CrIr2Rh [Ama2]; r²SCAN; cell parameter a: 4.308 Å; cell parameter along the b axis: 9.383 Å; c lattice constant: 5.407 Å
C6H10N22O4 [P-1]; r2SCAN+D3(BJ); cell parameter a: 6.345 Å; c lattice constant: 8.422 Å; density: 1.815 g/cc; mean NN distance: 1.194 Å; d_min(C–first shell): 1.302 Å; d_max from C to its first coordination shell: 1.432 Å; vs experimental value: a = 6.389, b = 8.242, c = 8.439 Å (single crystal, 173 K, single-crystal X-ray diffraction, on the paper's own axes)
rhombohedral lanthanum gallate; r²SCAN; cell parameter a: 5.531 Å; c lattice constant: 13.35 Å; density: 7.229 g/cc; mean NN distance: 2.066 Å; vs experimental value: a = 5.543, c = 13.437 Å (trigonal); LaGaO3 (perovskite, Pnma): density 7.208 g/cm³ (from unit-cell volume)
Ca4Mg4Si3Ge [I4mm]; HSE06; cell parameter a: 6.203 Å; c lattice constant: 14.63 Å; density: 2.446 g/cc; mean NN distance: 2.876 Å; d_min(Mg–first shell): 2.761 Å; d_max from Mg to its first coordination shell: 3.350 Å
MgAs2, film, in (001) orientation,, thickness t ≈ 8 Å; PBEsol; cell parameter a: 7.989 Å; cell parameter along the b axis: 9.770 Å; mean NN distance: 2.460 Å; vertical distance between the top and bottom atoms: 6.812 Å
mercury indium sulfide thiospinel; AM05; cell parameter a: 10.898 Å; vs experimental value: a = 10.812 Å
zinc-blende SiGe [F-43m], at 3 GPa; r²SCAN; cell parameter a: 5.483 Å; density: 4.058 g/cc; mean NN distance: 2.374 Å; d_min(Ge–first shell): 2.374 Å; d_max from Ge to its first coordination shell: 2.374 Å; ΔV/V_0: -3.230 %
Y2CoNiB2N2 [P-4m2]; r²SCAN; cell parameter a: 3.470 Å; c lattice constant: 7.470 Å; density: 6.371 g/cc; mean NN distance: 1.854 Å
NaSc(SeO3)2 [Pnma]; HSE06; cell parameter a: 12.917 Å; cell parameter along the b axis: 5.489 Å; c lattice constant: 8.218 Å; vs experimental value: a = 12.807, b = 5.465, c = 8.141 Å (298 K, diffraction, on the paper's own axes)
Y2CoPtC [P4/mmm]; r²SCAN; cell parameter a: 4.956 Å; c lattice constant: 3.563 Å; density: 8.422 g/cc; mean NN distance: 2.314 Å; mean C–neighbor distance (2 nearest neighbors): 1.782 Å
Ga6NP5 [P3m1], (0001)-plane biaxial strain: -1%; r²SCAN; cell parameter a: 3.722 Å; c lattice constant: 18.46 Å; density: 4.402 g/cc; mean NN distance: 2.243 Å; d_min(Ga–first shell): 1.959 Å; d_max from Ga to its first coordination shell: 2.353 Å
Cd5HgO6 [C2/m]; r²SCAN; cell parameter a: 5.806 Å; cell parameter along the b axis: 10.03 Å; c lattice constant: 5.803 Å; density: 8.965 g/cc; mean NN distance: 2.331 Å; β (conventional cell): 109.7 degrees
YCuP [I41md], La atom occupying an Y lattice site (LaY), 1 of 10 replaced; r²SCAN; cell parameter a: 3.948 Å; c lattice constant: 13.69 Å; doped-site bond distance d_avg, averaged over the 12 nearest neighbours: 3.062 Å; ΔV/V (per-atom volumes): 1.505 %
Nb5Ni [Cmmm], (001)-plane biaxial strain: -2%; r²SCAN; cell parameter a: 4.480 Å; cell parameter along the b axis: 13.05 Å; c lattice constant: 3.376 Å; density: 8.803 g/cc; mean NN distance: 2.706 Å; d_min(Ni–first shell): 2.705 Å
MnCo2Ge [Fm-3m], Ir substituting for Mn, 1 in 8; r²SCAN; cell parameter a: 5.725 Å; doped-site bond distance d_avg, averaged over the 8 nearest neighbours: 2.468 Å; ΔV/V (per-atom volumes): 2.124 %
Fe2Pd4CuPt [Cmmm], at p = 16 GPa; r²SCAN; cell parameter a: 5.352 Å; cell parameter along the b axis: 7.271 Å; c lattice constant: 5.383 Å; density: 12.62 g/cc; mean NN distance: 2.620 Å; d_min(Pt–first shell): 2.643 Å